Simulation summary

Compound  Space group  Case  Theory  Remark  Result  experiment
CaIrGe<sub>2</sub>Si  I4mm, tetragonal  -  r²SCAN  -  energy above the convex hull 121 meV per atom; cohesive energy 4.88 eV/atom; total density of states (TDOS) at E<sub>F</sub> 0.34 per eV per atom; band-structure Sommerfeld coefficient γ<sub>band</sub> 3.95 mJ/(mol K²); density ρ 7.19 g/cm³; formation enthalpy with spin-orbit coupling -0.554 eV/atom  -
Ti<sub>4</sub>Ni<sub>4</sub>Ge<sub>7</sub>  I4/mmm, tetragonal  -  r2SCAN+DMFT at 600 K with a fixed double counting  -  magnetic-ion share of the DMFT DOS at the gap edge where that share is smaller (0 if gapless or if a wide band sets the gap) 0.00 %; electronic heat capacity coefficient by DMFT 23.2 mJ/(mol K²)  -
Yb<sub>3</sub>Rh<sub>4</sub>Ge<sub>13</sub>  Pm-3n, cubic  -  r²SCAN  -  energy above the convex hull 64 meV per atom; cohesive energy 4.39 eV/atom; total density of states (TDOS) at E<sub>F</sub> 0.54 per eV per atom; band-structure Sommerfeld coefficient γ<sub>band</sub> 25.6 mJ/(mol K²); density ρ 8.66 g/cm³; formation enthalpy with spin-orbit coupling -0.482 eV/atom  -
Mn<sub>2</sub>FeO<sub>3</sub>  I-4m2, tetragonal  temperature: 300  PET-OMat, anharmonic (SCPH), at 300 K, on a structure that the potential relaxed and DFT didn't  -  MLIP-based SCPH volume V at T = 300 K 14.05 Å^3/atom; S<sub>vib</sub> (300 K, SCPH, MLIP) 151.2 J/(mol K)  -
RhSn2  Fm-3m  -  PBEsol+DMFT  -  electronic specific heat coefficient C<sub>el</sub>/T 2.742 mJ/(mol K²)  -
Ti<sub>2</sub>Cr<sub>2</sub>C<sub>3</sub>N  R-3m, rhombohedral  -  PBEsol+DMFT  -  electronic specific heat coefficient C<sub>el</sub>/T 13.168 mJ/(mol K²)  -
AlVAsO<sub>6</sub>  P4<sub>2</sub>nm, tetragonal  -  r2SCAN+U  -  entropy of lattice vibrations at 50 K 1.8 J/(mol K); entropy of lattice vibrations at 100 K 13.5 J/(mol K); entropy of lattice vibrations at 200 K 60.3 J/(mol K); entropy of lattice vibrations at 298 K 110.7 J/(mol K); entropy of lattice vibrations at 600 K 235.8 J/(mol K); entropy of lattice vibrations at 1000 K 342.0 J/(mol K)  -
CaZnTi<sub>4</sub>O<sub>8</sub>  Amm2, orthorhombic  -  PBEsol+DMFT  -  electronic specific heat coefficient C<sub>el</sub>/T 24.33 mJ/(mol K²)  -
Heusler GdPd<sub>2</sub>In  -  -  r²SCAN  -  energy above the convex hull 30 meV per atom; cohesive energy 4.46 eV/atom; total density of states (TDOS) at E<sub>F</sub> 0.52 per eV per atom; band-structure Sommerfeld coefficient γ<sub>band</sub> 4.92 mJ/(mol K²); density ρ 10.27 g/cm³  -
CaYS2  P4/mmm  -  r²SCAN  -  energy above the convex hull 20 meV per atom; cohesive energy 5.37 eV/atom; total density of states (TDOS) at E<sub>F</sub> 0.28 per eV per atom; band-structure Sommerfeld coefficient γ<sub>band</sub> 2.68 mJ/(mol K²); density ρ 3.68 g/cm³  -
phospham (PN<sub>2</sub>H)  P2/c, monoclinic  -  r²SCAN  -  entropy of lattice vibrations at 50 K 1.2 J/(mol K); entropy of lattice vibrations at 100 K 6.4 J/(mol K); entropy of lattice vibrations at 200 K 21.6 J/(mol K); entropy of lattice vibrations at 298 K 37.6 J/(mol K); entropy of lattice vibrations at 600 K 80.0 J/(mol K); entropy of lattice vibrations at 1000 K 120.4 J/(mol K)  -
La<sub>2</sub>RuIrB<sub>2</sub>N<sub>2</sub>  P-4m2, tetragonal  -  r²SCAN  -  energy above the convex hull 8 meV per atom; cohesive energy 6.54 eV/atom; total density of states (TDOS) at E<sub>F</sub> 0.30 per eV per atom; band-structure Sommerfeld coefficient γ<sub>band</sub> 5.68 mJ/(mol K²); density ρ 9.12 g/cm³; formation enthalpy with spin-orbit coupling -1.131 eV/atom  -
YAuZn<sub>3</sub>  P2<sub>1</sub>/m, monoclinic  -  r²SCAN  -  energy above the convex hull 39 meV per atom; cohesive energy 2.86 eV/atom; total density of states (TDOS) at E<sub>F</sub> 0.38 per eV per atom; band-structure Sommerfeld coefficient γ<sub>band</sub> 4.50 mJ/(mol K²); density ρ 8.95 g/cm³; formation enthalpy with spin-orbit coupling -0.486 eV/atom  -
NdNi2Sb2  P4/nmm  -  PBEsol+DMFT  -  electronic specific heat coefficient C<sub>el</sub>/T 6.420 mJ/(mol K²)  -
VCo<sub>4</sub>Ga<sub>3</sub>  P4/mmm, tetragonal  -  PBEsol+DMFT  -  electronic specific heat coefficient C<sub>el</sub>/T 40.168 mJ/(mol K²)  -
hexagonal dinickel silicide (Ni2Si)  -  -  r²SCAN  -  energy above the convex hull 50 meV per atom; cohesive energy 5.14 eV/atom; total density of states (TDOS) at E<sub>F</sub> 0.56 per eV per atom; band-structure Sommerfeld coefficient γ<sub>band</sub> 3.96 mJ/(mol K²); density ρ 7.56 g/cm³  density 7.88 g/cm³ (θ, hexagonal, X-ray)
CoPdNi  Imm2, orthorhombic  (001) biaxial strain, ε = -0.8%  PBEsol+DMFT  -  electronic specific heat coefficient C<sub>el</sub>/T 93.78 mJ/(mol K²)  -
TiCoCu  I4mm  -  r²SCAN  -  energy above the convex hull 100 meV per atom; cohesive energy 4.61 eV/atom; total density of states (TDOS) at E<sub>F</sub> 0.66 per eV per atom; band-structure Sommerfeld coefficient γ<sub>band</sub> 4.65 mJ/(mol K²); density ρ 7.41 g/cm³  -
a-Ge-Se-S-Sb (27 at.% Se, 22 at.% S and 12 at.% Sb, balance Ge)  -  -  r2SCAN+rVV10  a learned potential made the glass  phonon entropy at 300 K 4.56 k_B per atom; zero-point energy (ZPE) 29.8 meV per atom  -
titanium monosilicide (TiSi)  Cmmm, orthorhombic  uniaxially strained by +0.5% along [001]  PBEsol+DMFT  -  electronic specific heat coefficient C<sub>el</sub>/T 2.884 mJ/(mol K²)  -
CaMgRh  P-62m  -  r²SCAN  -  energy above the convex hull 20 meV per atom; cohesive energy 3.46 eV/atom; total density of states (TDOS) at E<sub>F</sub> 0.41 per eV per atom; band-structure Sommerfeld coefficient γ<sub>band</sub> 2.91 mJ/(mol K²); density ρ 4.43 g/cm³  -
La2Ag  I4/mmm  -  r²SCAN  -  cohesive energy 3.76 eV/atom; total density of states (TDOS) at E<sub>F</sub> 0.98 per eV per atom; band-structure Sommerfeld coefficient γ<sub>band</sub> 6.90 mJ/(mol K²); density ρ 6.77 g/cm³  -
CrFeAlB2  Amm2  -  r²SCAN  -  energy above the convex hull 16 meV per atom; cohesive energy 5.16 eV/atom; total density of states (TDOS) at E<sub>F</sub> 0.15 per eV per atom; band-structure Sommerfeld coefficient γ<sub>band</sub> 1.80 mJ/(mol K²); density ρ 5.64 g/cm³  -
MoTe2  P21/m  -  r2SCAN+rVV10  -  energy above the convex hull 15 meV per atom; cohesive energy 3.96 eV/atom; total density of states (TDOS) at E<sub>F</sub> 0.21 per eV per atom; band-structure Sommerfeld coefficient γ<sub>band</sub> 1.50 mJ/(mol K²); density ρ 7.46 g/cm³; formation enthalpy with spin-orbit coupling -0.287 eV/atom  density 7.67 g/cm³ (β, monoclinic), formation enthalpy -84 kJ/mol (powder, 298.15 K, quoted from O'Hare and Hope); MoTe2 (P63/mmc): cohesive energy 4.05 eV per atom (heats of formation)